First-principles data

Crystal; Space group; Case; expt.; Method; Result
Ge3Mg4Se5Te2; R3m; (0001) in-plane biaxial strain of -3%; -; r2SCAN meta-GGA; theoretical smallest direct gap 1.294 eV
Li2ZnGeSe4; Pmn21; -; Li2ZnGeSe4 (Pc): band gap = 2.5 eV (powder, diffuse reflectance); HSE06 hybrid DFT; theoretical smallest direct gap 2.419 eV
Bi2CuKO2Se2; P-4m2; -; -; HSE06 hybrid DFT; theoretical smallest direct gap 1.635 eV
BInPSb; R3m; uniaxially strained by -0.5% along [0001]; -; vdW-DF3-opt1; theoretical smallest direct gap 0.567 eV
potassium thallium bromide K2TlBr3; Immm; -; -; r2SCAN meta-GGA; theoretical smallest direct gap 4.112 eV
beryllium copper tin telluride BeCu2SnTe4; I-4; -; -; HISS; "theoretical smallest direct gap 1.515 eV; hole mass (harmonic mean over directions) 0.235 m_e"
orthorhombic iron disilicide; -; at a pressure of 2 GPa; FeSi2 (β, Cmce) at ambient pressure: smallest direct gap = 0.89 eV (85 K, optical measurements); DFT-LDA; theoretical smallest direct gap 0.763 eV
C13H11Br2N2Sb; Cm; +1% biaxial strain in the (001) plane; -; DD-r²SCANH; theoretical smallest direct gap 4.289 eV